Computed values

* monoclinic K₃Ta₂AsS₁₁ in Cc, on the r2SCAN structure: DD-RSH-CAM with spin-orbit coupling calculated direct band gap 3.54 eV [lab value: optical gap = 2.21 eV (powder, electronic absorption spectroscopy)]
* triclinic C₁₅H₁₅BrN₂O₃ in P1̄: hybrid DFT (HSE06) calculated direct band gap 3.99 eV, calculated E_g^SOC 3.91 eV
* monoclinic MnSnS₄ in P2/m: hybrid DFT (HSE06) calculated direct band gap 1.25 eV, calculated E_g^SOC 0.94 eV
* tetragonal NaBiCd₂O₄ in I4̄m2: hybrid DFT (HSE06) calculated direct band gap 1.45 eV, calculated E_g^SOC 0.70 eV, calculated SOC-corrected minimum direct gap 0.70 eV
* tetragonal CeMnPuO₆ in P4₂nm: hybrid DFT (HSE06) calculated direct band gap 2.28 eV
* monoclinic titanium trisulfide in P2₁/m: GW (G0W0 from r2SCAN) calculated direct band gap 1.14 eV, quasiparticle residue at the top of the valence band 0.73, renormalisation factor Z at the conduction-band minimum 0.71 [lab value: band gap = 0.9 eV (77 K, photocurrent spectroscopy)]
* monoclinic Ge₂SiF₈ in C2/m: r2SCAN+rVV10 calculated direct band gap 5.25 eV
* orthorhombic LaAgO₃ in Pbcm: hybrid DFT (HSE06) calculated direct band gap 2.74 eV, calculated E_g^SOC 2.73 eV